{"compound": "Dy3CuSiS7", "space_group": "P63", "system": "at 300 K", "method": "r2SCAN", "lattice thermal conductivity along the a axis within a single 100 nm grain [W m⁻¹ K⁻¹]": 1.2, "b-axis κ_ph within one 100 nm crystallite [W m⁻¹ K⁻¹]": 1.2, "lattice thermal conductivity along the c axis within a single 100 nm grain [W m⁻¹ K⁻¹]": 1.8}
{"compound": "SrTiO3", "space_group": "P21/m", "method": "PBEsol", "cell volume per atom [Å3/atom]": 16.1, "expt.": "SrTiO3 (Pm-3m): volume 11.91 Å³/atom (diffraction)"}
{"compound": "hexagonal Ba5Ru2O9Cl2", "space_group": "P63/mmc", "system": "300 K", "method": "r2SCAN", "median mean free path of heat carriers [nm]": 11, "thermal-conductivity-weighted median phonon group velocity [km/s]": 2.2, "thermal-conductivity-weighted median phonon lifetime [ps]": 5.7}
{"compound": "LaSiNbO6", "space_group": "P-31c", "method": "PBEsol", "average electron effective mass [m₀]": 1.35}
{"compound": "monoclinic Ca5Sb2", "space_group": "C2/c", "method": "r²SCAN+rVV10", "stiffness coefficient c44 [GPa]": 19.1, "stiffness coefficient c55 [GPa]": 29.7, "stiffness coefficient c66 [GPa]": 9.6, "stiffness coefficient c15 [GPa]": 0.1, "stiffness coefficient c25 [GPa]": -3.1, "stiffness coefficient c35 [GPa]": 3.9}
{"compound": "CdZnO2", "space_group": "P3m1", "method": "r2SCAN", "effective e_33 along the optimum direction [C m⁻²]": 1.02, "maximum longitudinal piezoelectric strain coefficient [pC/N]": 20.8, "highest shear-mode piezoelectric charge coefficient [pC/N]": 42.0, "absolute hydrostatic piezoelectric constant d_h [pC/N]": 2.1, "maximum longitudinal piezoelectric voltage coefficient [mV m/N]": 159, "largest squared thickness coupling factor [%]": 5.1}
{"compound": "amorphous O66.67Sn33.33", "system": "vacancy on the O site, mean across sites", "method": "HSE06", "remark": "this method failed its lab check; a learned potential made the glass; only 1 of 6 sites gave a value", "(2+/+) thermodynamic transition level above the valence band edge [eV]": 2.71, "(2+/+) thermodynamic transition level below the conduction band edge [eV]": -0.29, "(+/0) thermodynamic transition level above the valence band edge [eV]": 2.27, "(+/0) thermodynamic transition level below the conduction band edge [eV]": 0.15, "(0/-) thermodynamic transition level above the valence band edge [eV]": 3.11, "(0/-) thermodynamic transition level below the conduction band edge [eV]": -0.82}
{"compound": "monoclinic CrMo2Te6", "space_group": "C2/m", "method": "r²SCAN+rVV10", "calculated band gap [eV]": 0.00}